compound	unit cell volume (experimental) [Å³]
ThB6 (CaB6 type, Pm-3m, 7 atoms per cell)	69.38
NaAl6Fe3Si6B3H3O30F (R3m, hexagonal axes, Z = 3, diffraction)	1568
CsYCdSe3 (Cmcm, Z = 4, 153 K, diffraction)	741.8
Na2AgAs (C2221, Z = 4, diffraction)	361.6
Li0.5Fe0.5Cr2O4 (alloy, spinel, F-43m, 56 atoms per cell)	569.3
LaMn2Si2 (I4/mmm, Z = 2, diffraction)	179.6
AuCuZn2 (β″, Heusler (Cu2MnAl type), Fm-3m, Z = 4)	228.1
CsFeAgF6 (Pnma, 36 atoms per cell, diffraction)	585.8